Simulation summary

Crystal & Space group & System & experimental value & Method & Remark & Result \\
\hline
lanthanum holmium tantalum oxide (LaHo$_{2}$TaO$_{7}$) & Cmcm & - & - & DFT (r2SCAN) & - & mean Bader charge on lanthanum atoms 2.16 e; mean Bader charge on holmium atoms 2.21 e; mean Bader charge on tantalum atoms 3.04 e; mean Bader charge on oxygen atoms -1.37 e \\
Cmcm Sr2Ta2O7(010) on R-3m CuAlO2(01-12) & - & - & - & r2SCAN+rVV10 with HSE06 band edges & - & valence band discontinuity ΔE$_{v}$ (positive if higher in Sr$_{2}$Ta$_{2}$O$_{7}$) -3.22 eV; conduction band discontinuity ΔE$_{c}$ (positive if higher in Sr$_{2}$Ta$_{2}$O$_{7}$) -2.36 eV \\
Sc4Rh2Pd & R-3m & (0001) surface, ending in Sc over Rh & - & DFT (r2SCAN) & - & isotropic part of the surface stress tensor (positive for tension) 2.0 N/m \\
Pm-3n Mo3Ge(111) on P-3m1 Pr2O2Se(0001) & - & - & - & r2SCAN+rVV10 with HSE06 band edges & this method failed a lab check: a barrier's change between two metals on one substrate; 4f levels left out & Schottky barrier height for electrons 0.98 eV; Schottky barrier height for holes 2.02 eV \\
rubidium nickel palladium oxide (Rb$_{2}$NiPd$_{2}$O$_{6}$) & C2/m & - & - & r2SCAN+U & - & electron effective mass along an axis tilted 15 degrees from [10−1] 1.2 m₀; electron effective mass along [010] 1.9 m₀; electron effective mass along an axis tilted 3 degrees from [101] 6.2 m₀ \\
Ge$_{3}$Te$_{2}$Se & Pmmn & - & - & r2SCAN+rVV10 & - & ρ$_{calc}$ 6.06 g/cm^3 \\
calcium magnesium tungstate (Ca$_{2}$MgWO$_{6}$) & P2$_{1}$/c & (111)-oriented surface & - & r2SCAN+rVV10 & - & surface energy per unit area 1.48 J/m2 \\
K$_{3}$MoO$_{3}$F$_{3}$ & R3 & - & - & hybrid DFT (HSE06) & - & calculated lowest direct band-gap energy E$_{dir}$ 5.604 eV \\
sodium titanium nitride (NaTi$_{2}$N$_{3}$) & P-3m1 & hydrogen interstitial & - & DFT (r2SCAN) & - & V(host + one H atom) − V(host) 2.0 Å3; change in total magnetic moment of the cell on adding one H atom 0.00 μ_B \\
CuSn(PO$_{4}$)$_{2}$ & P2$_{1}$/m & - & - & hybrid DFT (HSE06) & - & calculated E$_{gap}$ 4.32 eV \\
Ni-Cu-Zn compound NiCu$_{2}$Zn & P4/mmm & - & - & PET-OMat-S (machine-learned potential) & - & ΔH$_{f}$ -0.12 eV atom⁻¹ \\
Ag3VSe2S2 & Cmm2 & - & - & r2SCAN+rVV10 shifted to the HSE06 gap & - & calculated absorption edge offset above E$_{g}$ 0.46 eV; optical absorption edge at 10 μm⁻¹ (direct transitions only) 2.31 eV; linear absorption coefficient (direct transitions, 589 nm) 2.7 per μm; ideal solar cell efficiency η (thickness L = 0.5 μm, direct absorption) 16.3 % \\
rutile GeO2 & P42/mnm & - & shear modulus 150 GPa (tetragonal), Young's modulus 378 GPa (tetragonal, isotropic average), Poisson's ratio 0.256 (rutile, 293 K, Hill average of single-crystal elastic constants, ultrasonic pulse), density 6.28 g/cm³ (tetragonal, single crystal), bulk modulus 259 GPa (single crystal, ultrasonics) & DFT (r2SCAN) & - & rigidity modulus 149 GPa; E 373 GPa; Poisson's ratio σ 0.25; ρ$_{calc}$ 6.22 g/cm^3; bulk modulus 244 GPa; A^U 1.1 \\
ordered ThTe$_{0.5}$S$_{0.5}$ & P6$_{3}$/mmc & compare: mixture & - & RPBE against the same mixture relaxed again & - & RPBE reaction energy for formation from the competing phases 16 meV atom⁻¹ \\
ordered YGa$_{0.75}$Al$_{0.25}$ & Pmm2 & - & - & DFT (r2SCAN) & - & V/N 24.3 Å3/atom \\
thallium mercury chloride (TlHg$_{5}$Cl$_{11}$) & C2/m & - & - & r2SCAN+rVV10 & - & Tl 6s orbital occupancy per atom 2.0; band center ε_6s − E$_{VBM}$ of occupied Tl states -2.85 eV; Tl 6p orbital occupancy per atom 0.7; Hg 5d orbital occupancy per atom 9.9; band center ε_5d − E$_{VBM}$ of occupied Hg states -5.46 eV; Cl 3p orbital occupancy per atom 5.5 \\
Pd-Au-In compound PdAu$_{6}$In & I4/mmm & - & - & LDA (VWN) & - & average DOS within approximately ±0.2 eV of the Fermi level 0.307 states/eV per atom \\
BeCdGe2P4 & I-4 & Cd vacancy & - & DD-RSH-CAM & further charges may be stable & (2+/+) CTL above the VBM 0.27 eV; (2+/+) CTL below the CBM 1.48 eV; (+/0) CTL above the VBM 0.56 eV; (+/0) CTL below the CBM 1.19 eV; (0/2-) CTL above the VBM 0.68 eV; (0/2-) CTL below the CBM 1.07 eV \\
C$_{12}$H$_{8}$CdN$_{10}$S$_{2}$ & Aea2 & - & - & r2SCAN+rVV10 & - & max. phonon frequency 3261 cm-1; mean vibrational frequency 949 cm-1; Debye temperature Θ$_{D}$ based on the mean phonon frequency ⟨ω⟩ 1820 K; widest phononic band gap 1058 cm-1; zero-point vibrational energy (ZPVE) 176.5 meV atom⁻¹; heat capacity per unit mass at constant volume and 298 K 0.770 J g⁻¹ K⁻¹ \\
Cu2In2SeS3 & C2 & Se on S's site, site 4c at 0.25 0.74 0.72, in the growth that favours it most & - & r2SCAN with HSE06 band edges & - & formation energy in the 0 charge state with the Fermi level at the valence band maximum 0.03 eV \\
β-iron monoboride & - & double counting: fixed, bands: r2scan, kelvin: 600 & - & r2SCAN+DMFT at 600 K with a fixed double counting & - & magnetic-ion character at the poorer band edge in DMFT, set to 0 if gapless or if a wide band determines the gap 0.00 % \\
trilithium niobate (Li$_{3}$NbO$_{4}$) & I4/mmm & - & - & evGW@r2SCAN & - & calculated lowest direct band-gap energy E$_{dir}$ 3.491 eV \\
Tl2HgSnSe4 & I-42m & - & - & r2SCAN+rVV10 shifted to the HSE06 gap & - & RI (long-wavelength limit) 3.08; high-frequency relative permittivity 9.51; index of refraction at 589 nm 3.81; birefringence in the long-wavelength limit 0.168; Δn at 589 nm 0.062; optical absorption edge at 1 μm⁻¹ (direct transitions only) 1.74 eV \\
SnSbBS$_{4}$ & P2$_{1}$ & - & - & r2SCAN+rVV10 and r2SCAN & - & conduction-band Fröhlich electron–phonon coupling constant 1.73; e⁻ polaron binding energy 36 meV; polaronic electron mass 0.74 m₀; hole–LO-phonon Fröhlich coupling α$_{h}$ 2.88; h⁺ polaron binding energy 62 meV; effective mass of the hole polaron 2.6 m₀ \\
orthorhombic uranium plutonium nitride (U3PuN4) & Cmmm & - & - & DFT (r2SCAN) & - & J$_{s}$ 0.34 T; spin polarisation at the Fermi level -5 % \\
Ag$_{2}$HfSe$_{2}$S & Cmc2$_{1}$ & - & - & r2SCAN+rVV10 & - & incompressibility 40 GPa \\
Cs2Ac2ZrSe6 & C2/m & Nb on Zr's site & - & hybrid DFT (HSE06) & - & (+/0) CTL above the VBM 1.30 eV; (+/0) CTL below the CBM 1.38 eV; (0/-) CTL above the VBM 1.98 eV; (0/-) CTL below the CBM 0.70 eV \\
monoclinic potassium tetrachloroaurate (KAuCl4) & P2_1/c & - & - & r2SCAN+rVV10 & - & hole effective mass m$_{h}$* at 2° from [001] 2.1 m₀; hole eff. mass (b direction) 5.6 m₀; hole effective mass at 2° from the normal to the bc plane 21 m₀ \\
indium titanium chloride (In$_{5}$Ti$_{2}$Cl$_{12}$) & C2/m & - & - & r2SCAN+U+rVV10 & - & V$_{zz}$ at the Ti nucleus 2.64 ×10²¹ V/m²; quadrupole asymmetry parameter for titanium 0.18; abs(C$_{Q}$) for Ti 15.8 MHz; maximum titanium nuclear quadrupole resonance (NQR) frequency 3.37 MHz \\
cadmium selenochromite spinel & - & - & - & hybrid DFT (HSE06) & - & ΔH$_{f}$ -0.86 eV atom⁻¹ \\
titanium copper phosphide (TiCu$_{2}$P) & I4$_{1}$/amd & - & - & DFT (r2SCAN) & metallic, and in good metals electrons carry most of the heat & electronic thermal conductivity from the Wiedemann–Franz law at 300 K 19 W/(m·K); Pugh's ratio B/G 2.24; compressional wave velocity 6.30 km s⁻¹; shear wave velocity 3.34 km s⁻¹; Debye sound velocity v$_{D}$ 3.73 km s⁻¹; Debye temperature 476 K; minimum phonon thermal conductivity 1.3 W/(m·K) \\
gold gallium telluride (AuGa$_{5}$Te$_{8}$) & C2 & - & - & HSE06 + spin-orbit coupling & - & intrinsic thermopower at 300 K with a scattering rate proportional to the density of states -561 μV K⁻¹; intrinsic thermopower at 600 K with a scattering rate proportional to the density of states -345 μV K⁻¹; intrinsic thermopower at 900 K with a scattering rate proportional to the density of states -253 μV K⁻¹ \\